Calculated properties

At the HSE06@PBE level, B2NP (P3m1) (+2.4% uniaxial strain along [1-100], other dimensions held) shows a computed lowest direct bandgap of 1.577 eV.
At the PBE0@PBE level, the (100) surface of HfZrO4 (Pmmn) (7.1 Å film) shows a computed lowest direct bandgap of 6.225 eV.
At the AM05 level, zinc monoselenide (biaxial ε∥ = -2%, (001) plane) shows a computed lowest direct bandgap of 1.394 eV. When unstrained ZnSe (F-43m) is measured, the band gap is 2.69 eV.
At the GW (G₀W₀@PBE) level, B1 strontium monosulfide (P = 4 GPa) shows a computed lowest direct bandgap of 4.381 eV. As measured, SrS (NaCl structure, Fm-3m) at ambient pressure has a smallest direct gap of 4.83 eV (2 K, at X).
According to HSE03, gamma-copper monoiodide (F-43m, #216) has a computed lowest direct bandgap of 2.426 eV. Experiment gives it a band gap of 3.12 eV (γ, zincblende, 0 K, direct).
According to HSE06+D3(BJ), cubic strontium difluoride (Fm-3m, #225) (P = 15 GPa) has a computed lowest direct bandgap of 10.11 eV.
According to DFT-PBEsol, KMgH3 (Pm-3m) (-2.25% uniaxial strain along [111], other dimensions held) has a computed lowest direct bandgap of 4.592 eV.
At the PBE+D4 level, a 2D form of rhombohedral Bi2SeTe2 (R-3m, #166) (1 ML) shows a computed lowest direct bandgap of 1.242 eV. When bulk Bi2SeTe2 (kawazulite, rhombohedral tetradymite-type, R-3m) is measured, the band gap is 0.3 eV (single crystal, 295 K, infrared reflectance with Kramers-Kronig analysis).
At the hybrid DFT (HSE06) level, a 2D form of titanium(IV) selenide (bilayer, parallel stacking, Se over Se) shows a computed lowest direct bandgap of 1.608 eV.
According to LAK, rhombohedral AlN2Sc (R3m, #160) (+0.8% axial strain in the [1-100] direction) has a computed lowest direct bandgap of 3.808 eV.
According to PBE+SOC, cadmium(II) telluride (biaxial ε∥ = +0.5%, (001) plane) has a computed lowest direct bandgap of 0.440 eV. Experiment gives unstrained CdTe (F-43m) a band gap of 1.5 eV (bulk).
At the DFT (LDA) level, trigonal Al2GaN3 (P3m1, #156) shows a computed lowest direct bandgap of 2.780 eV. In the lab, Al2GaN3 (alloy, P63mc) shows a band gap of 4.87 eV (film, optical transmittance and reflectance).
At the TPSS level, tetragonal potassium tetrafluoropalladate(II) (P4/mmm, #123) shows a computed lowest direct bandgap of 1.564 eV.
According to DFT-PBEsol, calcite calcium carbonate (R-3c, #167) (+1.6% (0001) biaxial strain, out-of-plane dimension fixed) has a computed lowest direct bandgap of 5.107 eV.
At the HSE06@PBE level, fluorite CdF2 (Fm-3m) (+2.4% biaxial strain in the (001) plane, other dimensions held) shows a computed lowest direct bandgap of 5.484 eV. Measurements on unstrained CdF2 (Fm-3m) find a smallest direct gap of 8.7 eV.
According to GW (G₀W₀@PBE), CuAu-type GaInP2 (biaxial ε∥ = +2%, (001) plane) has a computed lowest direct bandgap of 1.478 eV. When unstrained Ga0.5In0.5P (alloy, F-43m) is measured, the band gap is 1.92 eV (298 K, totally disordered alloy, near 1:1 Ga:In).